Cs2RbMn2Cl7 (I4/mmm) was studied in HSE06, where its calculated Eg^dir equals 5.59 eV. Within rVV10, alpha-BiTaO4 is found to have a calculated Eg^dir of 2.86 eV. In the lab, BiTaO4 (P-1) shows a band gap of 3.06 eV (powder, UV-vis diffuse reflectance). Sr3Ga3Ge2TaO14 (P321) was studied in HSE06, where its calculated Eg^dir equals 5.41 eV. BaIr2O6 (P-31m) was studied in HSE06, where its calculated Eg^dir equals 1.38 eV. Within HSE06, RuNOF3 (Aea2) is found to have a calculated Eg^dir of 3.38 eV. FrHBr2 (C2/c) was studied in HSE06, where its calculated Eg^dir equals 5.58 eV, its calculated E_gap with SO coupling equals 5.41 eV and its calculated minimum direct band gap with spin-orbit coupling equals 5.41 eV. Within HSE06, NaBaP3O9 (P212121) is found to have a calculated Eg^dir of 7.46 eV and a calculated E_gap with SO coupling of 7.46 eV. Li2IBr·2H2O (Pmm2) was studied in HSE06, where its calculated Eg^dir equals 5.00 eV, its calculated E_gap with SO coupling equals 4.79 eV and its calculated minimum direct band gap with spin-orbit coupling equals 4.79 eV. Cu2O(SO4) (C2/m) was studied in HSE06, where its calculated Eg^dir equals 3.49 eV. Ba2B2O5 (P2_1/c) was studied in HSE06, where its calculated Eg^dir equals 5.79 eV and its calculated E_gap with SO coupling equals 5.70 eV. Within HSE06, Pb2EuSbO6 (R-3) is found to have a calculated Eg^dir of 2.61 eV. Within HSE06, La2NiGeO6 (C2/m) is found to have a calculated Eg^dir of 4.83 eV. Within HSE06, K2Hg(BrO3)2(NO3)2 (Pnnm) is found to have a calculated Eg^dir of 4.21 eV, a calculated E_gap with SO coupling of 4.18 eV and a calculated minimum direct band gap with spin-orbit coupling of 4.18 eV. Within HSE06, Na5UO6 (C2/m) is found to have a calculated Eg^dir of 0.89 eV. Ba2ThF8 (I4/mmm) was studied in HSE06, where its calculated Eg^dir equals 8.83 eV, its calculated E_gap with SO coupling equals 8.79 eV and its calculated minimum direct band gap with spin-orbit coupling equals 8.82 eV. Within HSE06, Na3Cr2SbS6 (C2/m) is found to have a calculated Eg^dir of 1.37 eV and a calculated E_gap with SO coupling of 1.30 eV. Within HSE06, ZnAu2Br4 (I-42m) is found to have a calculated Eg^dir of 1.89 eV, a calculated E_gap with SO coupling of 1.78 eV and a calculated minimum direct band gap with spin-orbit coupling of 1.78 eV. Within HSE06, Sr2MgGa2As4 (C2/m) is found to have a calculated Eg^dir of 0.65 eV, a calculated E_gap with SO coupling of 0.26 eV and a calculated minimum direct band gap with spin-orbit coupling of 0.65 eV. MgBe3Se4 (P-43m) was studied in HSE06, where its calculated Eg^dir equals 3.63 eV and its calculated E_gap with SO coupling equals 3.48 eV. BaCu2Si2O7 (Pnma) was studied in HSE06, where its calculated Eg^dir equals 4.23 eV. Pm2TbYN4 (P2/m) was studied in HSE06 (remark: 4f levels left out), where its calculated Eg^dir equals 0.73 eV. CuMnVO4 (Pnma) was studied in r²SCAN+U+rVV10, where its calculated Eg^dir equals 0.78 eV. C2H18N8O8P2 (P-1) was studied in r²SCAN+rVV10, where its calculated Eg^dir equals 5.72 eV. Mg2ZnO3 (Cmc2_1) was studied in HSE06, where its calculated Eg^dir equals 4.31 eV. Within r²SCAN+rVV10, C10H18P2Sn (C2/c) is found to have a calculated Eg^dir of 2.60 eV and a calculated E_gap with SO coupling of 2.59 eV. CaTiV(PO4)3 (Cc) was studied in HSE06, where its calculated Eg^dir equals 2.62 eV. Within r2SCAN, LaScTeO6 (P-31c) is found to have a calculated Eg^dir of 4.28 eV. Within HSE06, CdAlBiTe (R3m) is found to have a calculated Eg^dir of 0.65 eV, a calculated E_gap with SO coupling of 0.09 eV and a calculated minimum direct band gap with spin-orbit coupling of 0.09 eV. Within r²SCAN+rVV10, C9H16BNS (Cc) is found to have a calculated Eg^dir of 3.54 eV. CsDyZnTe3 (Cmcm) was studied in PBE+D3 (remark: 4f levels left out), where its calculated Eg^dir equals 1.32 eV. Experimentally, CsDyZnTe3 (Cmcm) has a band gap of 2.12 eV (orthorhombic, approximate). Na2ScPuTe4 (P2/m) was studied in HSE06, where its calculated Eg^dir equals 1.53 eV. Within r²SCAN+rVV10, Ba3As2S8 (P2_1/c) is found to have a calculated Eg^dir of 1.86 eV.